cuprostibite (Cu2Sb): theory against experiment

### Band gap
| source | value | notes |
|---|---|---|
| optB88-vdW | 0.00 eV | calculated |
| DFT-HSE06 | 0.00 eV | calculated |
| DFT-r2SCAN | 0.00 eV | calculated |
| DFT-PBEsol | 0.00 eV | calculated |
| vdW-DF2 | 0.00 eV | calculated |
| PBE+D3(BJ) | 0.00 eV | calculated |
| PBE+rVV10L | 0.00 eV | calculated |
| DFT-PBE | 0.00 eV | calculated |
| revPBE | 0.00 eV | calculated |
| WC | 0.00 eV | calculated |
| HISS | 0.00 eV | calculated |
| DFT (LDA) | 0.00 eV | calculated |
| LAK | 0.00 eV | calculated |
| rVV10 | 0.00 eV | calculated |
| expt. | 0 eV | a metal, no gap |

### Density
| source | value | notes |
|---|---|---|
| r2SCAN+D4 | 8.67 g/cm³ | calculated |
| DFT (LDA) | 9.02 g/cm³ | calculated |
| DFT-PBEsol | 8.718 g/cm³ | calculated |
| r2SCAN+rVV10 | 8.66 g/cm³ | calculated |
| DFT-r2SCAN | 8.53 g/cm³ | calculated |
| DFT-PBE | 8.27 g/cm³ | calculated |
| expt. | 8.339 g/cm³ | - |
| expt. | 8.42 g/cm³ | cuprostibite, calculated from cell, natural mineral, X-ray |

### Lattice constant c
| source | value | notes |
|---|---|---|
| r2SCAN0 | 6.119 Å | calculated |
| DFT-r2SCAN | 6.057 Å | calculated |
| LAK | 6.207 Å | calculated |
| PBE+D3 | 6.067 Å | calculated |
| r2SCAN+D4 | 6.036 Å | calculated |
| DFT (LDA) | 5.953 Å | calculated |
| DFT-PBE | 6.149 Å | calculated |
| r2SCAN-L | 6.116 Å | calculated |
| DFT-PBEsol | 6.049 Å | calculated |
| revPBE+D3 | 6.037 Å | calculated |
| DFT-HSE06 | 6.169 Å | calculated |
| PBE0 | 6.161 Å | calculated |
| OFR2 | 6.037 Å | calculated |
| MS2 | 6.05 Å | calculated |
| expt. | 6.103 Å | 295 K, powder XRD |
| expt. | 6.092 Å | tetragonal |

### Superconducting temperature
| source | value | notes |
|---|---|---|
| PBEsol + spin-orbit coupling | 0 K | calculated |
| isotropic Eliashberg theory in PBEsol | 0 K | calculated |
| DFT-r2SCAN | 0 K | calculated |
| anisotropic Eliashberg theory in PBEsol | 0 K | calculated |
| expt. | 0.085 K | - |

### Lattice constant a
| source | value | notes |
|---|---|---|
| SCAN | 3.969 Å | calculated |
| PBE0 | 3.997 Å | calculated |
| DFT (LDA) | 3.923 Å | calculated |
| r2SCAN-L | 4.02 Å | calculated |
| B3LYP | 4.107 Å | calculated |
| MS2 | 3.955 Å | calculated |
| revPBE+D3 | 3.897 Å | calculated |
| DFT-PBE | 4.033 Å | calculated |
| LAK | 4.081 Å | calculated |
| DFT-HSE06 | 4 Å | calculated |
| vdW-DF3-opt2 | 4.003 Å | calculated |
| DFT-r2SCAN | 4.001 Å | calculated |
| DFT-PBEsol | 3.957 Å | calculated |
| r2SCAN+rVV10 | 3.975 Å | calculated |
| expt. | 3.99 Å | Cu2Sb type |
| expt. | 4 Å | C38 type, tetragonal, X-ray diffraction |
| expt. | 3.992 Å | tetragonal |
| expt. | 4.001 Å | C38 (Cu2Sb type) |

### Volume
| source | value | notes |
|---|---|---|
| PET-MAD-S 1.6 (machine-learned potential) | 16.13 Å³/atom | calculated |
| MS2 | 15.77 Å³/atom | calculated |
| DFT-HSE06 | 16.45 Å³/atom | calculated |
| OFR2 | 15.83 Å³/atom | calculated |
| r2SCAN+D3 | 15.73 Å³/atom | calculated |
| DFT-r2SCAN | 16.14 Å³/atom | calculated |
| BEEF-vdW | 17.18 Å³/atom | calculated |
| DFT-PBEsol | 15.78 Å³/atom | calculated |
| DFT (LDA) | 15.27 Å³/atom | calculated |
| PET-MAD (a learned potential that was trained on r2SCAN), at its own relaxed structure and not DFT's | 16.14 Å³/atom | calculated |
| vdW-DF3-opt2 | 16.36 Å³/atom | calculated |
| vdW-DF-cx | 16.02 Å³/atom | calculated |
| PBE0 | 16.4 Å³/atom | calculated |
| MACE-MPA-0 (a learned potential that was trained on PBE), at its own relaxed structure and not DFT's | 16.49 Å³/atom | calculated |
| expt. | 16.28 Å³/atom | diffraction |

### Entropy at 300 K
| source | value | notes |
|---|---|---|
| DFT-PBEsol | 118.1 J/(K mol Cu2Sb) | calculated |
| PET-OMAD-S (machine-learned potential) | 120.4 J/(K mol Cu2Sb) | calculated |
| expt. | 126.4 J/(mol K) | standard entropy, 298 K |
| expt. | 30.23 cal/(mol K) | standard entropy, 298 K |

### Heat capacity at 300 K
| source | value | notes |
|---|---|---|
| PET-OMAD-S (machine-learned potential) | 75.75 J/(K mol Cu2Sb) | calculated |
| DFT-PBEsol | 75.42 J/(K mol Cu2Sb) | calculated |
| expt. | 76.6 J/(mol K) | heat capacity, 298 K |
| expt. | 76.8 J/(mol K) | heat capacity, 290 to 373 K, mean over 17-100 C |
| expt. | 18.35 cal/(mol K) | heat capacity |

### Formation energy
| source | value | notes |
|---|---|---|
| r2SCANh | -0.002 eV/atom | calculated |
| DFT-PBE | 0.022 eV/atom | calculated |
| PET-MAD-S 1.6 (machine-learned potential) | 0.036 eV/atom | calculated |
| PET-OMAD-S (machine-learned potential) | 0.009 eV/atom | calculated |
| DFT-r2SCAN | 0.031 eV/atom | calculated |
| DFT-HSE06 | -0.05 eV/atom | calculated |
| DFT (LDA) | 0.016 eV/atom | calculated |
| RPA, on the r2SCAN structure | -0.04 eV/atom | calculated |
| r2SCAN, corrected for spin-orbit coupling | 0.034 eV/atom | calculated |
| PET-OMat (a learned potential that was trained on PBE), at its own relaxed structure and not DFT's | 0.006 eV/atom | calculated |
| rVV10 | 0.068 eV/atom | calculated |
| DFT-PBEsol | -0.002 eV/atom | calculated |
| HSE06+D3 | -0.067 eV/atom | calculated |
| PBE0 | -0.05 eV/atom | calculated |
| expt. | -12.6 kJ/mol, or -0.0435 eV/atom | formation enthalpy, γ |
| expt. | -12 kJ/mol, or -0.04 eV/atom | formation enthalpy, thermochemical compilation |
| expt. | -2.75 kcal/mol, or -0.0398 eV/atom | formation enthalpy |

### Young's modulus
| source | value | notes |
|---|---|---|
| DFT-r2SCAN | 107 GPa | calculated |
| DFT-PBEsol | 108 GPa | calculated |
| r2SCAN+rVV10 | 114 GPa | calculated |
| PET-OMAD-S (machine-learned potential) | 94.37 GPa | calculated |
| expt. | 101 GPa | intermetallic grain in 70Bi-20Sb-10Cu solder, nanoindentation |